Crystal & Space group & System & Functional & Result & experiment \\
\hline
strontium dioxide (SrO2) & Immm & - & r2SCAN+D4 & calculated direct gap Eg,dir 2.876 eV & - \\
HgMgO2 & R-3m & P = 16 GPa & LDA & calculated direct gap Eg,dir 2.047 eV & - \\
SrAsH & R3m & (0001)-plane biaxial strain: +0.75% & r2SCAN+rVV10 & calculated direct gap Eg,dir 1.987 eV & - \\
AuK4RbSb2 & R-3m & - & HSE06 & calculated direct gap Eg,dir 1.751 eV & - \\
scandium trichloride (ScCl3) & P21/c & P = 8 GPa & DD-r2SCANH & calculated direct gap Eg,dir 4.779 eV & - \\
CdPb3Se4 & R-3m & - & PBEsol & calculated direct gap Eg,dir 0.322 eV & - \\
Rb2SBr4 & I4/mmm & +1.5% [100]/[001] shear strain & GW (G0W0@r2SCAN) & calculated direct gap Eg,dir 4.409 eV & - \\
BaLiTeF & P4/nmm & - & HSE06 & calculated direct gap Eg,dir 3.384 eV & - \\
Sn5SSe3Te & I4mm & - & HSE06 & calculated direct gap Eg,dir 0.273 eV & - \\
ScSi2TaO8 & I-4m2 & - & B1WC & calculated direct gap Eg,dir 5.419 eV & - \\
Ga3In3Y2N8 & P3m1 & using the Sc2In3Ga3N8 cell parameters & DSH & calculated direct gap Eg,dir 2.153 eV & - \\
Al2GaIn3N6 & P3m1 & - & SCAN+rVV10 & calculated direct gap Eg,dir 0.770 eV & - \\
caesium lead triiodide (CsPbI3) & Cmcm & using the TlPbI3 cell parameters & AM05 & calculated direct gap Eg,dir 2.235 eV & - \\
Zn2Pb2SeTe3 & P-4m2 & - & PBEsol0 & calculated direct gap Eg,dir 2.009 eV; median photon energy hν for optical transitions 4.703 eV & - \\
SnAg2MgS4 & P-42m & - & LDA+SOC & calculated direct gap Eg,dir 0.358 eV & - \\
K3NaNb4O12 & Im-3m & -3.6% biaxial strain in the (111) plane & GLLB-SC & calculated direct gap Eg,dir 3.688 eV & - \\
SrB6 & Pm-3m & - & PBE0 & calculated direct gap Eg,dir 1.082 eV & band gap 1.15 eV (cubic hexaboride, single crystal, ARPES) \\
Cu2InGaSe2S2 & Fmm2 & - & HSE06 & calculated direct gap Eg,dir 1.109 eV & Cu2InGaSe2S2 (alloy, I-42d): band gap 1.56 eV (nanostructure, 295 K, optical absorption) \\
MoWS3Se & - & 2D sheet, -2% in-plane uniaxial strain perpendicular to the shortest lattice vector & HSE06 & calculated direct gap Eg,dir 2.228 eV; directionally averaged hole effective mass (harmonic mean) 0.453 m₀; E_strained − E_unstrained 5.355 meV per atom; uniaxial stress (tension positive) -2.986 N/m & - \\
ScAsS3Se & P1 & on the lattice of GaAsS3Se & r2SCAN & calculated direct gap Eg,dir 1.672 eV & - \\
NbSnSrNaO6 & F-43m & - & DD-PBE0 & calculated direct gap Eg,dir 5.586 eV & - \\
HgP2 & P63/mmc & - & HSE06 & calculated direct gap Eg,dir 0.330 eV & - \\
ZnCd4S2Se3 & Imm2 & - & LDA & calculated direct gap Eg,dir 0.596 eV & - \\
ZnMg3O4 & P4/mmm & [100] axis strained by -4.5%, remaining dimensions unchanged & r2SCAN & calculated direct gap Eg,dir 4.536 eV & - \\
Zn2Cd2STe3 & R3m & using the Hg2Zn2STe3 cell parameters & HSE06 & calculated direct gap Eg,dir 0.938 eV & - \\
Pb5Mg2S5Se2 & Cm & -3% uniaxial deformation along [010] & GW (G0W0@PBEsol) & calculated direct gap Eg,dir 1.052 eV & - \\
Li2KSb & Pmmn & - & HSE06 & calculated direct gap Eg,dir 1.463 eV; directionally averaged hole effective mass (harmonic mean) 0.366 m₀ & - \\
InBiS3 & R3m & using the BiInSe3 cell parameters & r2SCAN+D4 & calculated direct gap Eg,dir 1.596 eV & InBiS3 (Pnma): band gap 1.3 eV (film, 500 nm, optical absorption) \\
4H-SnS2 & P63mc & -1% biaxial strain in the (0001) plane & HSE06+D3(BJ) & calculated direct gap Eg,dir 2.425 eV & unstrained SnS2 (P-3m1): smallest direct gap 2.88 eV (optical measurement) \\
Sb4O2S2TeSe & Cm & +2% uniaxial strain along [010] & HSE06+D3(BJ) & calculated direct gap Eg,dir 1.392 eV & - \\
Al3InSbAs3 & P3m1 & - & rSCAN & calculated direct gap Eg,dir 0.880 eV & - \\
Ca2RbCsAsSb & P4mm & - & GW (G0W0@LDA) & calculated direct gap Eg,dir 2.162 eV & - \\